Computed values

Q: What does SevenNet-l3i5+D3(BJ) (machine-learned potential) give for Bi5 Ga4 In2 P1 (P3m1, No. 156)?
A: The lowest optical phonon frequency at Γ (imaginary shown as negative) is 15.34 1/cm.

Task: estimate the PET-MAD-S 1.6 (machine-learned potential) result for Cu3 Ir3 V2 (P6̄m2, No. 187).
Answer: lowest optical phonon frequency at Γ (imaginary shown as negative) 79.61 1/cm

Task: estimate the GGA-PBEsol result for As3 Cs2 Mg4 Na2 Sb1 (I4mm, No. 107) (-3.6% equibiaxial strain in (001)).
Answer: lowest optical phonon frequency at Γ (imaginary shown as negative) 54.85 1/cm

Task: estimate the MACE-MPA-0 (machine-learned potential) result for Ag1 Co4 Ti1 (F4̄3m, No. 216).
Answer: lowest optical phonon frequency at Γ (imaginary shown as negative) 108.1 1/cm

Q: What does PET-MAD-S 1.6 (machine-learned potential) give for Al2 Cu2 Rh1 (P3m1, No. 156)?
A: The lowest optical phonon frequency at Γ (imaginary shown as negative) is 129.7 1/cm.

Task: estimate the GGA-PBEsol result for ordered Mg₀.₂₅Cd₀.₇₅O (P4̄m2, No. 115).
Answer: lowest optical phonon frequency at Γ (imaginary shown as negative) 60.20 1/cm, lattice thermal conductivity at 300 K, averaged over x, y and z 12.12 W m⁻¹ K⁻¹, phonon thermal conductivity perpendicular to the c-axis at 300 K 14.15 W m⁻¹ K⁻¹, lattice thermal conductivity parallel to c (300 K) 8.050 W m⁻¹ K⁻¹ and mean κ_lat of the monoisotopic crystal at T = 300 K 12.55 W m⁻¹ K⁻¹

Task: estimate the GGA-PBEsol result for Al3 As2 Ga1 P1 Sb1 (Pm, No. 6) (+1% equibiaxial strain in (001)).
Answer: lowest optical phonon frequency at Γ (imaginary shown as negative) 51.79 1/cm

Q: What does GGA-PBEsol give for P2 V1 W1 (Imm2, No. 44)?
A: The lowest optical phonon frequency at Γ (imaginary shown as negative) is 186.0 1/cm, the electron-phonon coupling strength λ is 0.330 and the electron mean free path at 300 K is 6.994 nm.

Q: What does r²SCAN give for ordered AlAs₀.₄P₀.₆ (R3m, No. 160) (-1.5% equibiaxial strain in (0001))?
A: The lowest optical phonon frequency at Γ (imaginary shown as negative) is 63.10 1/cm, the orientationally averaged electronic relative permittivity ε_r,∞ is 7.631, the long-wavelength index of refraction (isotropic average) is 2.762 and the birefringence Δn (n_e − n_o) is 0.025.

Task: estimate the MACE-MPA-0 (machine-learned potential) result for La1 O2 Y1 (R3̄m, No. 166).
Answer: lowest optical phonon frequency at Γ (imaginary shown as negative) 89.90 1/cm

Q: What does GFN1-xTB (tight binding) give for ordered W₀.₅Mo₀.₅Se₂ (R3m, No. 160) (remark: doubtful: it relaxed to a cell whose proportions differ from the given one's by over 8%)?
A: The lowest optical phonon frequency at Γ (imaginary shown as negative) is 21.43 1/cm.

Q: What does HSE06+D3(BJ) give for Hf2 S6 Ti1 (P3̄m1, No. 164)?
A: The lowest optical phonon frequency at Γ (imaginary shown as negative) is 25.93 1/cm.

Task: estimate the SevenNet-l3i5 (machine-learned potential) result for Ag8 W1 (I4/mmm, No. 139).
Answer: lowest optical phonon frequency at Γ (imaginary shown as negative) -49.83 1/cm

Q: What does r²SCAN give for Cs2Ag2TiTe4 (C222)?
A: The lowest optical phonon frequency at Γ (imaginary shown as negative) is 31.20 1/cm, the orientationally averaged electronic relative permittivity ε_r,∞ is 5.792 and the long-wavelength index of refraction (isotropic average) is 2.407.

Task: estimate the r2SCAN+D3(BJ)-ATM result for Ca1 O6 Sr5 (C2/m, No. 12).
Answer: lowest optical phonon frequency at Γ (imaginary shown as negative) 114.9 1/cm, orientationally averaged electronic relative permittivity ε_r,∞ 3.528 and long-wavelength index of refraction (isotropic average) 1.878

Q: What does PET-MAD-S 1.6 (machine-learned potential) give for Mg2 S1 Se4 Te1 Zn4 (C2/m, No. 12)?
A: The lowest optical phonon frequency at Γ (imaginary shown as negative) is -71.92 1/cm.

Task: estimate the PET-OMAD-S (machine-learned potential) result for Pt1 Ru1 Sc2 (P4/mmm, No. 123) (+1% equibiaxial strain in (100)).
Answer: lowest optical phonon frequency at Γ (imaginary shown as negative) 117.8 1/cm

Task: estimate the GGA-PBEsol result for Bi1 Cu1 O8 W2 (P1, No. 1).
Answer: lowest optical phonon frequency at Γ (imaginary shown as negative) 23.41 1/cm, orientationally averaged electronic relative permittivity ε_r,∞ 6.679 and long-wavelength index of refraction (isotropic average) 2.584

When unstrained WS2 (P63/mmc) is measured, the thermal conductivity is 53 W/(m K) (bilayer), the thermal conductivity is 124 W/(m K) (in the basal plane, 295 K) and the thermal conductivity is 2.9 W/(m K) (along c, 295 K, frequency-domain thermoreflectance).
Q: What does r2SCAN+D3(BJ) give for 3R-WS₂ (R3m, No. 160) (uniaxial strain ε = -0.5% along [112̄0])?
A: The lowest optical phonon frequency at Γ (imaginary shown as negative) is 299.8 1/cm, the lattice thermal conductivity at 300 K, averaged over x, y and z is 131.7 W m⁻¹ K⁻¹, the phonon thermal conductivity perpendicular to the c-axis at 300 K is 195.8 W m⁻¹ K⁻¹, the lattice thermal conductivity parallel to c (300 K) is 3.449 W m⁻¹ K⁻¹ and the mean κ_lat of the monoisotopic crystal at T = 300 K is 180.4 W m⁻¹ K⁻¹.

Task: estimate the HSE12 result for Ga3 V2 (C2/m, No. 12).
Answer: lowest optical phonon frequency at Γ (imaginary shown as negative) 122.8 1/cm

Q: What does GGA-PBEsol give for Ag1 Al5 Co2 Cu2 (Cm, No. 8)?
A: The lowest optical phonon frequency at Γ (imaginary shown as negative) is 94.21 1/cm.

Q: What does GGA-PBEsol give for ordered Mg₀.₄Zn₀.₆O (I4/mmm, No. 139) (+3% equibiaxial strain in (001))?
A: The lowest optical phonon frequency at Γ (imaginary shown as negative) is 92.71 1/cm.

Task: estimate the PET-OMat-S (machine-learned potential) result for Ga1 Ni2 Ta1 (P4/mmm, No. 123).
Answer: lowest optical phonon frequency at Γ (imaginary shown as negative) 117.5 1/cm

Task: estimate the Stillinger-Weber (force field) result for ordered Cd₀.₆Hg₀.₄S (R3m, No. 160).
Answer: lowest optical phonon frequency at Γ (imaginary shown as negative) 40.62 1/cm

Task: estimate the r2SCAN+D3(BJ) result for Zr3TiS8 (R-3m) (at 8 GPa).
Answer: lowest optical phonon frequency at Γ (imaginary shown as negative) 48.04 1/cm

Task: estimate the GGA-PBEsol result for Pb7 S3 Se4 (R3m, No. 160).
Answer: lowest optical phonon frequency at Γ (imaginary shown as negative) 25.48 1/cm, lattice thermal conductivity at 300 K, averaged over x, y and z 1.433 W m⁻¹ K⁻¹, phonon thermal conductivity perpendicular to the c-axis at 300 K 1.413 W m⁻¹ K⁻¹, lattice thermal conductivity parallel to c (300 K) 1.472 W m⁻¹ K⁻¹ and mean κ_lat of the monoisotopic crystal at T = 300 K 1.435 W m⁻¹ K⁻¹

Q: What does r²SCAN give for Ga1 In4 P2 Sb3 (R3m, No. 160) (in the unit cell of In₄GaAs₂Sb₃)?
A: The lowest optical phonon frequency at Γ (imaginary shown as negative) is 29.44 1/cm.

Q: What does rVV10 give for S2 Ta1 Te2 W1 (P3m1, No. 156)?
A: The lowest optical phonon frequency at Γ (imaginary shown as negative) is 18.33 1/cm.

Task: estimate the PET-OMat-S+D3(BJ) (machine-learned potential) result for CaAgTeI (R-3m).
Answer: lowest optical phonon frequency at Γ (imaginary shown as negative) 22.23 1/cm

Q: What does GGA-PBEsol give for β-cristobalite SiO₂ (I4̄2d, No. 122) (uniaxial strain ε = +1% along [100])?
A: The lowest optical phonon frequency at Γ (imaginary shown as negative) is 117.7 1/cm.

Q: What does r²SCAN give for KAlSbH (R3m)?
A: The lowest optical phonon frequency at Γ (imaginary shown as negative) is 85.60 1/cm, the orientationally averaged electronic relative permittivity ε_r,∞ is 6.074, the long-wavelength index of refraction (isotropic average) is 2.465 and the birefringence Δn (n_e − n_o) is -0.627.

Task: estimate the r²SCAN result for C1 Ge1 (P6̄m2, No. 187) (-3% equibiaxial strain in (0001)).
Answer: lowest optical phonon frequency at Γ (imaginary shown as negative) 102.6 1/cm